Computed values

Crystal  Space group  System  observed  Functional  Remark  Result
OsRuSrP₂  I-4m2  -  -  r2SCAN  -  CIELAB lightness 68; a* coordinate in CIELAB color space 6; color parameter b* -1; C* 7
Zn₈S₃Te₅  Pm  copper atom occupying a zinc lattice site (site 6 of 8), 1/16 substitution  -  SG4  -  ΔE_sub 0.9 eV
Sn₂ZnY  P4/nmm  -  -  r2SCAN  -  avg. Bader charge (Y) 1.55 e; avg. Bader charge (Zn) -0.19 e; avg. Bader charge (Sn) -0.68 e
Ir₂Ta  C2/m  -  -  r2SCAN  -  density of states at the Fermi level 0.61 per eV per atom
Cu2S  P43212  -  -  r2SCAN  -  high-frequency dielectric constant ε∞ 11.7; ionic permittivity 2.62; optical refractive index 3.42; birefringence magnitude 0.120; normal-incidence reflectance below the band gap 0.299; electronic polarisability 8.14 Å³ per formula unit
K2C4O2S2·2H2O  P21/c  -  -  r2SCAN+rVV10  -  K 3p electron count per atom (filled states) 6.0; K 3p-band center vs. VBM (occupied states) -12.51 eV; H 1s electron count per atom (filled states) 0.4; H 1s-band center vs. VBM (occupied states) -7.98 eV; C 2p electron count per atom (filled states) 2.3; C 2p-band center vs. VBM (occupied states) -5.67 eV
Mo₂MnKO₈  P-1  -  -  HSE06  -  theoretical direct gap Eg^dir 3.26 eV
Pd₅Mn  Cmmm  -  -  PET-OMat-S (machine-learned potential)  -  frequency of the lowest Γ-point optical mode (negative values denote imaginary frequencies) 114.9 1/cm
CuSrAs  P6₃/mmc  -  -  r2SCAN + spin-orbit coupling  The undoped crystal's own electrons and holes change the coefficient by 10 μV/K or more up to 10¹⁹ per cm³ at 300 K, up to 10¹⁹ at 600 K and up to 10²⁰ at 900 K, and the second set's often at heavier doping and lower temperature too. Those values hang on the gap, and on giving electrons and holes the same relaxation time. r2SCAN usually makes a gap too narrow. HSE06 gives these bands a gap of 0.49 eV  Seebeck coefficient S (undoped, DOS scattering, 300 K) 128 μV K⁻¹; Seebeck coefficient S (undoped, DOS scattering, 600 K) 116 μV K⁻¹; Seebeck coefficient S (undoped, DOS scattering, 900 K) 106 μV K⁻¹
Sr2ZrO2S2  I4/mmm  -  -  r2SCAN  -  ΔEf -2.9 eV per atom
Ga₃Pd₇  C2/m  -  -  r2SCAN  -  Drude plasma energy ħΩ_p 3.81 eV; rms Fermi velocity ⟨v_F²⟩^(1/2) 5.35 ×10⁵ m/s; figure of merit ρ0λ 19.5 ×10⁻¹⁶ Ω m²; smallest principal plasma frequency 2.80 eV; largest principal plasma frequency 4.50 eV; best-axis ρλ 15.4 ×10⁻¹⁶ Ω m²
InAuSiTe₄  C2  -  -  r2SCAN  -  ρ 5.77 g/cm³; decomposition energy (negative if stable) 64 meV per atom; atomization energy per atom 2.98 eV per atom
α-krypton(II) fluoride  -  -  -  HSE06  -  theoretical electronic band gap 4.9 eV
Pd₆Sr₂P  C2/m  -  -  r2SCAN  -  unscreened Drude plasma energy 3.68 eV; lowest of the three principal unscreened plasma energies 3.13 eV; plasmonic quality factor −ε1/ε2 at 633 nm 0.06; percentage of solar radiation absorbed by an opaque slab 46 %; visible light transmission (VLT) through a 10 nm film 35 %; width of the photon-energy range with hyperbolic dispersion 0.00 eV
Be₆Mn₃Nb₄  R-3m  -  -  r2SCAN  -  maximum local magnetic moment 3.24 μB; μ_0M_s 0.00 T; spin polarization ratio at the Fermi energy (absolute value) 0.00 %; ferromagnetic stabilization energy relative to the lowest competing magnetic order -81.6 meV per magnetic atom
YCu2  Imma  -  -  r2SCAN  -  average on-site force constant of Y 86 N/m; average on-site force constant of Cu 78 N/m
W₂VNb  F-43m  -  -  HSEsol  -  compression modulus 272 GPa
ZnLi₂GeS₄  Pc  conduction electrons  -  HSE06 + spin-orbit coupling  -  (PF/τ)_max (300 K) 20 ×10¹⁰ W/(m K² s); (PF/τ)_max (600 K) 36 ×10¹⁰ W/(m K² s); (PF/τ)_max (900 K) 44 ×10¹⁰ W/(m K² s)
La₄As₃Se  I4/mmm  -  -  r2SCAN+rVV10  -  La 5d PDOS at EF (states/eV/La atom) 0.38; La 4f PDOS at EF (states/eV/La atom) 0.056; As 4s PDOS at EF (states/eV/As atom) 0.001; As 4p PDOS at EF (states/eV/As atom) 0.067; Se 4p PDOS at EF (states/eV/Se atom) 0.032
NbMnLaCaO₆  Pc  -  -  r2SCAN+U  -  mean Bader basin volume V_Bader of Ca 12.1 Å3; mean Bader basin volume V_Bader of La 18.2 Å3; mean Bader basin volume V_Bader of Mn 11.8 Å3; mean Bader basin volume V_Bader of Nb 9.6 Å3; mean Bader basin volume V_Bader of O 14.4 Å3
V₂HfMgO₆  P1  -  -  r2SCAN+U and HSE06  signs depend on the cell's orientation  e11 component of the piezoelectric stress tensor -0.15 C m⁻²; e12 component of the piezoelectric stress tensor 0.04 C m⁻²; e13 component of the piezoelectric stress tensor 0.12 C m⁻²; e14 component of the piezoelectric stress tensor 0.42 C m⁻²; e15 component of the piezoelectric stress tensor 0.25 C m⁻²; e16 component of the piezoelectric stress tensor 0.23 C m⁻²
hexagonal dilithium peroxide  P6₃/mmc  -  bulk modulus 94.77 GPa (powder, synchrotron XRD in a diamond anvil cell to 57 GPa)  r2SCAN  -  compression modulus 81 GPa
Zn₃AuNa₂  R-3m  -  -  r2SCAN  -  Au 5d PDOS at EF (states/eV/Au atom) 0.081; Zn 3d PDOS at EF (states/eV/Zn atom) 0.007
LaBaCl₄  C2/c  -  -  r2SCAN+rVV10  -  ΔEf -2.8 eV per atom
SnBiF₅  C2/c  -  -  r2SCAN + spin-orbit coupling  -  hole-band spin splitting 0.00 meV; valence-band spin-splitting constant 0.00 eV Å; conduction band spin-splitting energy 0.00 meV; k-linear conduction-band spin-splitting coefficient 0.00 eV Å
vanadium oxyphosphate (VPO₅)  P4/nmm  temperature: 300  -  Boltzmann equation in PET-MAD, on a structure that the potential relaxed and DFT didn't  -  orientationally averaged κph at room temperature from the BTE with MLIP force constants 6.93 W/m·K; lattice thermal conductivity along the most conductive direction at room temperature from the Boltzmann transport equation with a machine-learned potential 9.92 W/m·K; LTC in the most thermally resistive direction at room temperature from the phonon Boltzmann equation with MLIP force constants 0.96 W/m·K; κL,max/κL,min at room temperature (MLIP, BTE) 10.34; orientation-averaged phonon thermal conductivity at room temperature excluding phonon-isotope scattering (BTE with MLIP force constants) 6.94 W/m·K; average phonon linewidth-to-frequency ratio at room temperature from the Boltzmann transport equation with a machine-learned interatomic potential 2.36 %
CdNi₄Nd(111) surface  F-43m  terminated by Cd over 3 Ni  -  r2SCAN  -  work function φ 3.8 eV
Al₃CuAs₂Se₂  P-4m2  oxygen atom occupying an arsenic lattice site  -  r2SCAN with HSE06 band edges  -  full width at half maximum of the emission band at room temperature for hole capture at charge 0 0.38 eV
CsGaTe2  C2  -  -  PBEsol  -  reciprocal of the direction-averaged inverse hole effective mass 0.540 mₑ; GH 4.29 GPa; Young's modulus E in the Hill approximation 11.28 GPa; Poisson's ratio (Voigt–Reuss–Hill average) 0.316; isotropic aggregate VP 1.954 km/s
ZnBiLaO₄  P2₁/c  without spin polarization  -  r2SCAN+rVV10  -  ρ 7.31 g/cm³; atomization energy per atom 5.09 eV per atom
MoNp₃K₄O₁₂  Im-3m  -  -  r2SCAN  -  spin contribution to the total magnetic moment with SOC 2.80 μB per formula unit
Zn₄Sc₃Si₂  P-62m  -  -  r2SCAN  -  ΔEf -0.6 eV per atom